Computed values

crystal & space group & case & method & E$_{em}$(Mn²⁺) [eV] \\
\hline
CaAs$_2$O$_6$ & P$\bar{3}$1m & - & a hybrid's calculation of manganese's light (HSE06 ΔSCF on r2SCAN+U's structure, scaled to measurement) & 2.46 \\
orthorhombic strontium hafnate & Pnma & ion: Mn2+, site: Sr & a hybrid's calculation of manganese's light (HSE06 ΔSCF on r2SCAN+U's structure, scaled to measurement) & 2.08 \\
clinopyroxene CaZnGe$_2$O$_6$ & C2/c & - & a hybrid's calculation of manganese's light (HSE06 ΔSCF on r2SCAN+U's structure, scaled to measurement) & 1.859 \\
spinel CdAl2O4 & Fd-3m & - & a hybrid's calculation of manganese's light (HSE06 ΔSCF on r2SCAN+U's structure, scaled to measurement) & 2.4 \\